First-principles data

At the HSE06 level, Tl2WBr4Cl2 [C2/m] shows a calculated least direct gap of 1.37 eV. At the HSE06 level, Fr2RbScBr6 [Fm-3m] shows a calculated least direct gap of 4.76 eV, a calculated band gap with spin-orbit coupling of 4.65 eV and a calculated least direct gap with spin-orbit coupling of 4.69 eV. According to HSE06, trigonal AmNiLiF6 [P-31c] has a calculated least direct gap of 3.66 eV. At the HSE06 level, PbB2Se4 [I422] shows a calculated least direct gap of 2.66 eV, a density of 5.79 g/cm³ and an energy above competing phases of 36 meV/atom. At the HSE06 level, monoclinic KSe3 [C2] shows a calculated least direct gap of 1.20 eV and a calculated band gap with spin-orbit coupling of 1.13 eV. According to HSE06, monoclinic C14H19NO5S [P2_1] has a calculated least direct gap of 5.60 eV and a calculated band gap with spin-orbit coupling of 5.59 eV. At the HSE06 level, Sr2Al3O6 [I-43m] shows a calculated least direct gap of 1.38 eV, a density of 2.91 g/cm³ and an energy above competing phases of 14 meV/atom. According to HSE06, Sc2ZnSe4 spinel has a calculated least direct gap of 1.01 eV, a calculated band gap with spin-orbit coupling of 0.85 eV and a calculated least direct gap with spin-orbit coupling of 0.85 eV. Measurements on it find a band gap of 1.33 eV (powder, band-to-band photoluminescence peak) and a band gap of 1.35 eV (powder, diffuse reflectance). At the r2SCANh level, rhombohedral SmTlTe2 [R-3m] (remark: 4f levels left out) shows a calculated least direct gap of 2.07 eV and a calculated band gap with spin-orbit coupling of 1.16 eV. According to HSE06, NaZnCrCl6 [P-31c] has a calculated least direct gap of 4.11 eV. At the HSE06 level, triclinic RbRu2P4O14 [P-1] shows a calculated least direct gap of 1.09 eV. According to r²SCAN, CsIn(SO4)2 [P-3] has a calculated least direct gap of 5.19 eV. According to HSE06, monoclinic AgLi2F4 [C2/c] has a calculated least direct gap of 3.15 eV. According to HSE06, o-HfO2 [Pca2_1] has a calculated least direct gap of 6.33 eV. In experiments on HfO2 (phase not stated), the smallest direct gap is 5.9 eV. According to HSE06, tetragonal GaIn2As3 [I-4m2] has a calculated least direct gap of 0.59 eV. At the HSE06 level, hexagonal Y3SiN4F [P6_3mc] shows a calculated least direct gap of 3.33 eV. According to HSE06, monoclinic PuIn2AcTe4 [P2/m] has a calculated least direct gap of 0.96 eV. According to r2SCAN+rVV10, triclinic ZrGaBiO5 [P-1] has a calculated least direct gap of 2.74 eV. At the r2SCAN+rVV10 level, tetragonal ordered Ba0.5Ca0.5Se [P4/nmm] shows a calculated least direct gap of 2.22 eV. At the HSE06 level, Cs2Pa2S5 [Cmce] shows a calculated least direct gap of 0.73 eV. At the HSE06 level, Y2MnSnO6 [R3] shows a calculated least direct gap of 3.34 eV and a calculated band gap with spin-orbit coupling of 3.34 eV. According to HSE06, tetragonal Zn2UCeSb2O2 [P4mm] has a calculated least direct gap of 0.74 eV. At the r2SCAN+rVV10 level, triclinic C18H22N4O8 [P-1] shows a calculated least direct gap of 2.08 eV. At the HSE06 level, monoclinic FeCd2Rb3Cl9 [C2/m] shows a calculated least direct gap of 2.80 eV.